{"formula": "Li3In(PO4)2", "sg": "C2/m", "xc": "r2SCAN", "E_hull [meV/atom]": 19, "cohesive energy [eV/atom]": 5.04, "ρ [g/cm3]": 3.81}
{"formula": "C5H6MnN2O6", "sg": "P21/c", "xc": "r2SCAN+U+rVV10", "E_hull [meV/atom]": 146, "ρ [g/cm3]": 2.14}
{"formula": "ScMgNaF₆", "sg": "#163", "xc": "r2SCAN", "E_hull [meV/atom]": 37, "cohesive energy [eV/atom]": 5.16, "ρ [g/cm3]": 2.92}
{"formula": "pharmacolite (CaHAsO₄·2H₂O)", "expt.": "density = 2.68 g/cm³ (pharmacolite, monoclinic)", "xc": "r2SCAN+rVV10", "E_hull [meV/atom]": 1, "cohesive energy [eV/atom]": 4.22, "ρ [g/cm3]": 2.84}
{"formula": "FeS₆F₂", "sg": "#2", "xc": "r2SCAN+rVV10", "E_hull [meV/atom]": 212, "cohesive energy [eV/atom]": 3.43, "ρ [g/cm3]": 2.86}
{"formula": "In₃MnO₆", "sg": "#148", "xc": "r2SCAN+U", "E_hull [meV/atom]": 48, "ρ [g/cm3]": 6.60}
{"formula": "UEu₂K₄Ge₄O₁₆", "sg": "#2", "xc": "r2SCAN", "E_hull [meV/atom]": 0.0, "cohesive energy [eV/atom]": 5.17, "ρ [g/cm3]": 4.67, "E_form (SOC) [eV/atom]": -2.433}
{"formula": "MnBe₂Cl₆", "sg": "#15", "xc": "r2SCAN+U", "E_hull [meV/atom]": 38, "ρ [g/cm3]": 2.26}
{"formula": "TlAgSe", "sg": "Pnma", "expt.": "density = 8.93 g/cm³ (TiNiSi type, X-ray diffraction), formation enthalpy = -74.3 kJ/mol (298 K, EMF)", "xc": "r2SCAN", "E_hull [meV/atom]": 0.0, "cohesive energy [eV/atom]": 2.81, "ρ [g/cm3]": 8.74, "E_form (SOC) [eV/atom]": -0.271}
{"formula": "ThLi₂I₆", "sg": "#163", "xc": "r2SCAN+rVV10", "E_hull [meV/atom]": 0.0, "cohesive energy [eV/atom]": 3.43, "ρ [g/cm3]": 5.02, "E_form (SOC) [eV/atom]": -1.381}
{"formula": "C₁₄H₁₆N₂O₆Zn", "sg": "#14", "xc": "r2SCAN+rVV10", "E_hull [meV/atom]": 144, "cohesive energy [eV/atom]": 4.88, "ρ [g/cm3]": 1.78}
{"formula": "AlIn₂BiS₆", "sg": "#15", "xc": "r2SCAN+rVV10", "E_hull [meV/atom]": 86, "cohesive energy [eV/atom]": 3.74, "ρ [g/cm3]": 4.37, "E_form (SOC) [eV/atom]": -0.699}